Simulation summary

L12 FePd3 [Pm-3m], spins alternating (001) planes by GGA-PBEsol -> magnetic moment 0.00 μB per atom; vs measured: FePd3 (Pm-3m): saturation moment per atom 1.09 μB (experimental moment per formula unit)
HfZn [Cmcm, orthorhombic] by r²SCAN -> quadrupole coupling size (Zn) 19.9 MHz, highest NQR line (Zn) 5.96 MHz
LiBaAgSiS4 [I-4] by r2SCAN shifted to the HSE06 gap -> refractive index at 589 nm (across c) 2.32, refractive index at 589 nm (along c) 2.25
TaNb6Al [R-3m, rhombohedral] by isotropic Eliashberg theory in r2SCAN -> superconducting temperature by isotropic Eliashberg theory 9.8 K
YCoNi2Ga4 [R-3m] by r²SCAN (remark: metallic, and in good metals electrons carry most of the heat) -> bulk over shear modulus 2.03, longitudinal sound speed 5.07 km/s, transverse sound speed 2.76 km/s, mean sound speed 3.08 km/s, Debye temperature 372 K, minimum lattice thermal conductivity 0.97 W/(m K)
CsU2O6 [Imma, orthorhombic] by r2SCAN+U -> elastic constant (C11) 134 GPa, elastic constant (C12) 37.6 GPa, elastic constant (C13) 45.9 GPa, elastic constant (C22) 145 GPa, elastic constant (C23) 56.6 GPa, elastic constant (C33) 122 GPa
ordered In2.5Ga0.5Sn2 [P4/mmm, tetragonal] by r²SCAN -> reflectance (450 nm) 88 %, reflectance (550 nm) 82 %, reflectance (633 nm) 88 %, reflectance (650 nm) 89 %
Ag2HfF8 [P-3m1, trigonal] by r²SCAN -> volume 15.0 Å³ per atom